Calculated properties

Experiment gives CsAu3Se2 (P-3m1) a volume of 29.64 Å³/atom (diffraction). We ran HSEsol on CsAu3Se2 (No. 164) and found that its atomic volume is 31 A^3/atom.

We ran r2SCAN on SrLa4Ti4O15 (No. 158) and found that its crystal density is 5.98 g/cm3, its decomposition energy ΔEd (compound minus competing phases) is 8 meV atom⁻¹ and its cohesive energy of the solid is 6.89 eV/atom.